Computed values

According to a Pourbaix diagram (r2SCAN, with tabulated energies of ions and oxides), danburite (CaSi₂B₂O₈) (pH: 7) has a driving force to decompose in water at pH 7 and 1.23 V of 0.09 eV per atom, a share of its atoms other than O and H that dissolve or leave as gas at pH 7 and 1.23 V of 100 % and a volume of the solids with oxygen that it turns into at pH 7 and 1.23 V, over its own of 0.0. At the a Pourbaix diagram (r2SCAN, with tabulated energies of ions and oxides) level, HfTiC₂ (R-3m) (pH: 7) shows a driving force to decompose in water at pH 7 and 1.23 V of 6.34 eV per atom, a share of its atoms other than O and H that dissolve or leave as gas at pH 7 and 1.23 V of 50 % and a volume of the solids with oxygen that it turns into at pH 7 and 1.23 V, over its own of 1.5. According to a Pourbaix diagram (r2SCAN, with tabulated energies of ions and oxides), Ca₄Al₆O₁₂S (I-43m) (pH: 7) has a driving force to decompose in water at pH 7 and 1.23 V of 0.57 eV per atom and a share of its atoms other than O and H that dissolve or leave as gas at pH 7 and 1.23 V of 46 %.